Calculated properties

DD-r2SCANH predicts that monoclinic Sr₂GeTe₄ (space group #11) has a calculated lowest direct band-gap energy E_dir of 1.335 eV.
r2SCAN meta-GGA predicts that hexagonal SrHfO₃ (space group #186) (at 15 GPa) has a calculated lowest direct band-gap energy E_dir of 2.917 eV. Experiment gives SrHfO3 (Pnma) a band gap of 6.1 eV (film, spectroscopic ellipsometry).
HISS gives monoclinic K₂CdSnS₄(100) (space group #5) (7.1 Å thick film) a calculated lowest direct band-gap energy E_dir of 3.458 eV.
r2SCANh predicts that RbTl2NbSe4 (space group I-42m) (at 3 GPa) has a calculated lowest direct band-gap energy E_dir of 2.463 eV.
DFT-LDA predicts that trigonal In₂GaN₃ (space group #164) (at 5 GPa) has a calculated lowest direct band-gap energy E_dir of 0.818 eV.
HSE06+D3 gives monoclinic SbAlCl₆ (space group #12) (biaxial ε∥ = -0.5%, (010) plane) a calculated lowest direct band-gap energy E_dir of 4.602 eV, a strain energy Es of 0.095 meV/atom and an average in-plane stress (σxx + σyy)/2 (tensile > 0) of -0.040 GPa.
DFT-LDA gives MgIn2Te4 (space group I4/m) a calculated lowest direct band-gap energy E_dir of 0.785 eV.
TASK predicts that SrMgLa2O5 (space group Immm) has a calculated lowest direct band-gap energy E_dir of 4.518 eV.
r2SCAN meta-GGA gives a freestanding sheet of Sn₂GeSe₆ (both in-plane lattice constants changed by +0.5%) a calculated lowest direct band-gap energy E_dir of 0.706 eV.
BLYP+D3 predicts that orthorhombic C₁₂H₈O₄S₄ (space group #20) (ε_biax = +2.4% in the (001) plane, all other strains zero) has a calculated lowest direct band-gap energy E_dir of 1.581 eV.
HSE06 hybrid DFT gives tetragonal Be₂SnSiP₄ (space group #82) (biaxial ε∥ = +3%, (001) plane) a calculated lowest direct band-gap energy E_dir of 1.882 eV.
HSEsol predicts that Zn2CdHgSe4 (space group I-42m) has a calculated lowest direct band-gap energy E_dir of 1.296 eV.
r2SCAN meta-GGA gives hexagonal TlHF₂ (space group #194) a calculated lowest direct band-gap energy E_dir of 4.688 eV.
TPSSh gives triclinic C₁₄H₁₄N₄O₆ (space group #2) (at 3 GPa) a calculated lowest direct band-gap energy E_dir of 3.054 eV.
HISS gives a (100) film of CuAsSe2 (about 8 Å thick (on the ordered crystal's own axes)) a calculated lowest direct band-gap energy E_dir of 1.402 eV.